rev-vdW-DF2 run on L12 Pt3Sn (Pm-3m), aluminum-for-tin substitution, sublattice concentration 1/8 finished: average DOS within approximately ±0.4 eV of the Fermi level = 0.394 states/eV per atom
r²SCAN+rVV10 run on Co2GeTe5 (C2/m) finished: density = 7.03 g/cm³, signed distance to the hull of all other phases (positive above) = 99 meV per atom, cohesive energy (E_coh) = 3.38 eV atom⁻¹, total density of states (TDOS) at EF = 0.30 per eV per atom
r²SCAN+U run on FeP3O11 (C2/c) (remark: without LO-TO splitting) finished: top zone-centre optical mode = 1355 cm^-1
r²SCAN+rVV10 run on BaGa2Te4 (Cccm) finished: electron effective mass along [100] = 0.25 m₀, conduction-band effective mass along c = 0.26 m₀, b-axis electron effective mass = 0.26 m₀
r2SCAN run on copper aluminate spinel finished: relative change in magnetic moment per unit volumetric strain, (dM/M)/(dV/V) = 0.09, incompressibility K = 207 GPa
MACE-MPA-0 (machine-learned potential) run on AgAu3Cd2O8 (P-1) finished: aggregate shear-wave velocity VS = 1.978 km/s, θD^el = 278.6 K
r²SCAN+rVV10 shifted to the HSE06 gap run on Rb2BaO2 (P21/c) finished: static index of refraction (electronic only) = 1.81, high-frequency dielectric constant = 3.29, index of refraction at 589 nm = 1.87, long-wavelength birefringence = 0.049, birefringence (λ = 589 nm) = 0.058, Abbe value = 19
PBEsol run on digallium pentatelluride (I4/m), +3% uniaxial deformation along [100] finished: calculated VBM–CBM gap = 0.78 eV [measured: Ga2Te5 (I4/m): smallest direct gap 1.36 eV (film, optical absorption corrected for scattering)]
r²SCAN with HSE06 band edges run on orthorhombic inverse perovskite Ca3SiO (Pnma), thulium-for-calcium substitution, 4c (-0.0, 0.25, 0.04) (remark: further charges may be stable; 4f levels left out) finished: (+1/0) charge transition level above the VBM = 0.61 eV, (+1/0) charge transition level below the CBM = 0.00 eV
r2SCAN run on AgMg2GaS4 (I-42m), 300 K finished: third-order force as a percentage of the second-order force for classical thermal displacements = 21, Γ_4ph as a percentage of Γ_total for heat-carrying phonons = 20, tunnelling contribution as a percentage of thermal conductivity = 5
HSE06 run on Y8ZnTe4Se3 (R-3m) finished: average DOS within approximately ±0.4 eV of the Fermi level = 0.362 states/eV per atom
LDA run on ZnGePAs (Cc) finished: electron effective mass = 0.05 m₀